| Compound | Symmetry | Case | measured | Method | Remark | Result |
|---|---|---|---|---|---|---|
| LiMnF4 | P21/c, #14 | - | - | HSE06+D3 | - | site magnetic moment (max.) 3.24 μB; magnetisation μ_0M 0.00 T; lowest energy among non-FM spin configurations, referenced to FM -7 meV per magnetic atom |
| LiCuH2 | R-3m, #166 | - | - | r2SCAN | - | ΔH_f -0.09 eV per atom |
| BaMg2Si2 | I4/mmm, #139 | - | - | r2SCAN | - | bulk modulus B_0 53 GPa |
| UAsP | P4/nmm, #129 | - | - | r2SCAN | - | density 9.22 g/cm3; cohesion energy 4.87 eV per atom; total DOS at the Fermi energy 0.381 per eV per atom |
| orthorhombic osmium diboride | Pmmn, #59 | - | volume = 9.14 Å³/atom (diffraction) | r2SCAN+rVV10 | - | cell volume per atom 9.1 A^3/atom |
| rock-salt lithium chloride | - | - | - | WC | doubtful | harmonic mean of the directional hole effective masses 1.108 mₑ |
| Rb2SnTe5 | I4/mcm | - | - | HSE06 | - | calculated band gap 1.11 eV |
| MgTiVO4 | P4122, #91 | - | - | r2SCAN | - | density 4.13 g/cm3; decomposition energy (negative if stable) -9 meV atom⁻¹; cohesion energy 6.19 eV per atom |
| niobium(V) oxynitride | I41md, #109 | - | - | r2SCAN+rVV10 | - | ΔH_f -1.95 eV per atom |
| tellurium(VI) oxide | Cmcm, #63 | - | - | r2SCAN+rVV10 | - | bulk modulus B_0 67 GPa |
| beta-cristobalite silicon(IV) oxide | I-42d, #122 | +3% biaxial strain in the (001) plane | unstrained SiO2 (amorphous, vitreous): Poisson's ratio = 0.17 (298 K); unstrained SiO2 (quartz, P3121): longitudinal speed of sound = 5740 m/s (piezoelectric transducer plate) | PBEsol | - | single-crystal elastic constant C33 74.03 GPa; single-crystal elastic constant C44 17.12 GPa; E_strain 3.071 meV atom⁻¹; average in-plane stress (tensile positive) 1.197 GPa; Hill-averaged Poisson ratio 0.049; polycrystalline longitudinal sound velocity 5.295 km/s |
| CuTlInGa3 | P4/nmm | - | - | anisotropic Eliashberg theory in r2SCAN | - | T_c (anisotropic Eliashberg, r2SCAN) 3.0 K |
| RbSbSiO5 | Pna21, #33 | - | - | r2SCAN | - | cell volume per atom 14.5 A^3/atom |
| TaW7N8 | Pm, #6 | - | - | AM05 | - | electronic DOS in a window of about ±0.4 eV centered on the Fermi energy 0.465 states/eV per atom |
| Cs2Ni3S4 | Fmmm, #69 | - | - | HSE06 | - | calculated min. direct gap 2.80 eV |
| CsGaF4 | I-4m2, #119 | - | - | PBEsol | - | static k value 6.1 |
| ScTc3C | Pm-3m, #221 | wavelength: 633, thickness: 10 | - | PBEsol | - | minimum principal-axis plasma energy ħω_p,min 5.01 eV; plasma frequency anisotropy ω_p,mid/ω_p,max along the principal axes 1; R at 633 nm 44 %; quasi-static Q_LSPR (−ε_1/ε_2) at 633 nm 0.00; L* colour parameter 75; red–green coordinate a* -2 |
| CuAlO2 | R-3m | - | density = 5.104 g/cm³ (rhombohedral, X-ray) | r2SCAN | - | density 5.51 g/cm3; decomposition energy (negative if stable) 282 meV atom⁻¹; cohesion energy 5.30 eV per atom |
| FePdPt2O6 | Cmmm | - | - | r2SCAN+U | - | site magnetic moment (max.) 3.54 μB; magnetisation μ_0M 0.00 T; lowest energy among non-FM spin configurations, referenced to FM -5 meV per magnetic atom |
| TlAlF6 | P4122 | - | - | PBE0 | - | calculated min. direct gap 5.84 eV; calculated energy gap including spin-orbit interaction 5.82 eV; density 3.82 g/cm3; decomposition energy (negative if stable) 26 meV atom⁻¹ |
| InAlO3 | R3m, #160 | - | - | PW91 | without LO-TO splitting | highest-frequency Γ mode without LO–TO splitting 636 cm-1 |
| β′-ZnAu | - | - | - | RPBE | doubtful | ⟨v_F⟩ 15.93 10⁵ m/s |
| SmBi(PO4)2 | P21 | - | - | r2SCAN | 4f moments left out | magnetic moment 0.00 Bohr magnetons per atom |
| V2ON | R-3m, #166 | no spin | - | PBE | - | calculated band gap 0.00 eV |